Calculated properties

Within GGA-PBEsol, tetragonal CaCd4Zn2 (I4/mmm, tetragonal) is found to have a theoretical band gap of 0.00 eV.

Within HSE06 hybrid DFT, trigonal AlTe (P-3m1, trigonal) is found to have a theoretical band gap of 1.52 eV.

rhombohedral BaGe7P12 (R-3, rhombohedral) was studied in HSE06 hybrid DFT, where its theoretical band gap equals 1.65 eV. Experiment gives it a band gap of 1.6 eV (powder, diffuse reflectance).

tetragonal Cs2TlNi2F7 (I4/mmm, tetragonal) was studied in HSE06 hybrid DFT, where its theoretical band gap equals 5.02 eV.

CsMnScS3 (Cmcm) was studied in HSE06 hybrid DFT, where its theoretical band gap equals 2.78 eV.

Within HSE06 hybrid DFT, monoclinic BeSnF4 (P21/m, monoclinic) is found to have a theoretical band gap of 5.64 eV.

Within HSE06 hybrid DFT, NbCoSn (F-43m) is found to have a theoretical band gap of 1.44 eV.

Within HSEsol, cubic Ag3PO4 (P-43n, cubic) is found to have a theoretical band gap of 1.69 eV.

Within HISS, MgYCuZn (F-43m) is found to have a theoretical band gap of 0.00 eV.

cubic elpasolite Cs2KMnF6 was studied in revPBE+D3, where its theoretical band gap equals 0.43 eV.

Within HSE06 hybrid DFT, rhombohedral KPb2InBr6 (R3, rhombohedral) is found to have a theoretical band gap of 3.27 eV.

Within SG4, SrBi2S6 (P-31m) (remark: doubtful: the gap is so narrow that the bands may be crossed or inverted) is found to have a theoretical band gap of 0.13 eV.

Within HSE06 hybrid DFT, monoclinic Ir3CuAl4 (P2/m, monoclinic) is found to have a theoretical band gap of 0.00 eV.

cubic TiFe4Zn (F-43m, cubic) was studied in GGA-PBEsol (remark: doubtful), where its theoretical band gap equals 0.00 eV.

Within r2SCAN+D3(BJ)-ATM, rhombohedral ScIn3AlN5 (R3m, rhombohedral) is found to have a theoretical band gap of 0.84 eV.

Within M05, RbGeCl3 (Cmcm) is found to have a theoretical band gap of 4.38 eV. Experimentally, RbGeCl3 (P21/m) has an optical gap of 3.9 eV (powder, UV-visible absorption edge).